Calculated properties

Measurements on La2O6W (Pmn21) find a volume of 15.04 Å³/atom (298 K, diffraction). When La2O6W (I41/acd, tetragonal) is calculated with HSE, the mean atomic volume is 15.0 Å³ per atom.
We ran r²SCAN on CuInZrS3 (P21/m) and found that its mean atomic volume is 22.1 Å³ per atom.
When Bi3Cu (R-3m, rhombohedral) is calculated with r2SCAN+rVV10, the mean atomic volume is 27.0 Å³ per atom.
We ran MACE-MPA-0 (machine-learned potential) on CdO5Zn4 (C2/m, monoclinic) and found that its mean atomic volume is 10.9 Å³ per atom.